DFT results

amorphous Al76Si12Zr12 oxide by r2SCAN+rVV10 (remark: a learned potential made the glass; this method failed its lab check; its conductivities tend to be low) -> κAF(100 K) 0.505 W m-1 K-1, κAF(150 K) 0.780 W m-1 K-1, κAF(200 K) 0.991 W m-1 K-1, κAF(250 K) 1.15 W m-1 K-1, κAF(400 K) 1.41 W m-1 K-1, κAF(500 K) 1.50 W m-1 K-1
L10 NiPt by OFR2 -> mass per unit volume 16.32 g cm⁻³, DOS at the Fermi level 1.17 per eV per atom
CuEuLuS3 (Cmcm) by r²SCAN -> magnetic moment on the europium atom 6.84 μ_B
Ag2Al2La (P4/nmm) by r²SCAN -> modulus of rigidity 34.1 GPa, Young's modulus of elasticity 89.9 GPa, negative ratio of transverse to axial strain 0.32, mass per unit volume 6.36 g cm⁻³, bulk modulus (K) 82.7 GPa, A^U 0.58
TiZr (Pmma) by r²SCAN -> ε″ (interband, 0.5 eV) 44, ε″ (interband, 0.75 eV) 64, ε″ (interband, 1 eV) 49, ε″ (interband, 1.25 eV) 38, ε″ (interband, 1.5 eV) 30, ε″ (interband, 2 eV) 29
InTe (Fm-3m) by revPBE -> a-axis lattice constant 6.349 Å; vs experimental value: a = 6.154 Å (NaCl type, metastable, retained from high pressure, X-ray powder diffraction)
Hf5MnRu4 (P4/mmm) by r²SCAN (remark: the magnetic order is undecided) -> largest atomic magnetic moment 0.22 μ_B, Js 0.01 T, unsigned degree of spin polarisation at EF 32 %, energy change from FM to the most stable non-FM ordering -1 meV per magnetic atom
Al2Cu2HfNi2Ti (P-4m2) by r²SCAN -> Vzz(Cu) -0.35 ×10²¹ V/m², EFG asymmetry (Cu) 0.97, magnitude of e²qQ/h at the Cu site 1.85 MHz, highest ν_NQR(Cu) 1.06 MHz
Ag3BaGa (Imma) by r²SCAN -> ρ × λ (worst axis) 28.0 ×10⁻¹⁶ Ω m²
AuI6InRb2 (P1) by r2SCAN+rVV10 -> Vzz(In) -5.74 ×10²¹ V/m², EFG asymmetry (In) 0.55, magnitude of e²qQ/h at the In site 107 MHz, highest ν_NQR(In) 17.4 MHz
Ag2CO3 (P21/m), +1.5% biaxial strain in the (010) plane by r²SCAN -> minimum optical phonon frequency ω_min at the Γ point (imaginary modes negative) 12.66 cm^-1
alpha-CaAlF5 (C2/c) by HSE06 -> computed direct gap Eg^dir 9.63 eV, computed band-gap energy (incl. SOC) 9.63 eV
O3Rh2(III) by r²SCAN -> E_above_hull 0.0 meV atom⁻¹, cohesive energy 4.77 eV atom⁻¹, mass per unit volume 8.13 g cm⁻³; vs experimental value: density 8.19 g/cm³ (III, orthorhombic, X-ray density, metastable at room temperature, X-ray diffraction)
MnO4Pb2 (P-42_1c) by BEEF-vdW -> volume 16.1 Å^3/atom; vs experimental value: volume 14.98 Å³/atom (diffraction)
SrPdCuGa2 (P4/nmm) by r²SCAN -> reflectance at 450 nm 60 %, reflectance at 550 nm 71 %, reflectance at 633 nm 76 %, reflectance at 650 nm 76 %
K3La2O4 (P-3m1) by r²SCAN -> mass per unit volume 3.81 g cm⁻³, energy relative to competing phases 42 meV atom⁻¹, cohesive energy 4.92 eV atom⁻¹, DOS at the Fermi level 0.07 per eV per atom
PdRhSn2Sr (I-4m2) by r²SCAN -> electron occupation of the 4d subshell per rhodium atom 8.6, centroid of the occupied Rh 4d PDOS (EF = 0) -2.23 eV, electron occupation of the 4d subshell per palladium atom 9.4, centroid of the occupied Pd 4d PDOS (EF = 0) -3.36 eV, electron occupation of the 5s subshell per tin atom 1.5, centroid of the occupied Sn 5s PDOS (EF = 0) -7.74 eV
Bi2HgO4 (C2/m) by HISS (remark: doubtful) -> electron effective mass 0.92 m₀
AsC4Zr6 (Cmcm) by r²SCAN -> computed band gap Eg 0.00 eV
Cl8CsH2Mo (P-1) by r2SCAN+U+rVV10 shifted to the HSE06 gap -> static refractive index n(0) 2.05, optical permittivity ε_opt 4.19, index of refraction n for 589 nm light 2.51, birefringence Δn at long wavelengths 0.129, Δn(589 nm) 0.195, threshold energy for direct absorption of 1 per micrometer 2.01 eV
HgIInTe (P3m1) by HSE06 -> computed band gap Eg 1.46 eV
NiSb(10-11) on top of Ti3AlC(100) by r2SCAN+rVV10 -> separation work 3.38 J m-2, shortest distance across the interface 2.35 Å, contact potential 0.60 eV
FeNa2Ni2O6 (C2/m) by r2SCAN+U -> magnitude of e²qQ/h at the Ni site 5.70 MHz, highest ν_NQR(Ni) 3.24 MHz, Vzz(Fe) 2.26 ×10²¹ V/m², EFG asymmetry (Fe) 0.94
K3GeTe3 (C2/c) by r2SCAN+rVV10 -> electron effective mass 0.54 m₀
Ba2Te3 (P-1), conduction electrons by r2SCAN + SOC (remark: The undoped crystal's own electrons and holes change the coefficient by 10 μV/K or more up to 10¹⁸ per cm³ at 900 K, and the second set's often at heavier doping and lower temperature too. Those values hang on the gap, and on giving electrons and holes the same relaxation time. r2SCAN usually makes a gap too narrow. HSE06 gives these bands a gap of 1.41 eV) -> Seebeck coefficient at 900 K and a carrier concentration of 1e+18 cm⁻³ -609 μV/K, Seebeck coefficient at 900 K and a carrier concentration of 1e+19 cm⁻³ -456 μV/K, Seebeck coefficient at 900 K and a carrier concentration of 1e+20 cm⁻³ -264 μV/K, Seebeck coefficient at 900 K and a carrier concentration of 1e+21 cm⁻³ -99 μV/K
InAl3BAs5 (R3m) by PET-MAD-S 1.6 (machine-learned potential) -> volume 22.1 Å^3/atom
O9S2W (P2_1/c) by r2SCAN+rVV10 -> single-crystal elastic constant C46 -0.9 GPa
BeS4Te2Zn5 (R3) by SCAN -> computed min. direct gap 1.600 eV
Ba6Ga5O (R-3c) by r²SCAN (remark: metallic, and in good metals electrons carry most of the heat) -> Pugh ratio (K/G) 1.75, longitudinal sound velocity vL 3.28 km s⁻¹, shear sound velocity 1.87 km s⁻¹, average speed of sound 2.08 km s⁻¹, TD 197 K, minimum phonon thermal conductivity 0.39 W m-1 K-1
PdPt4Au (P4/mmm) by r²SCAN -> average atomic basin volume of palladium from Bader analysis 13.9 Å^3, average atomic basin volume of platinum from Bader analysis 15.9 Å^3, average atomic basin volume of gold from Bader analysis 16.2 Å^3
Sr3P2O8(01-12)/AlN(11-20) heterostructure by r2SCAN+rVV10 with HSE06 band edges -> valence-band offset (film minus the substrate) -1.65 eV, conduction-band offset (film minus the substrate) 0.238 eV
AuInTi (F-43m) by r²SCAN -> E_form -0.39 eV atom⁻¹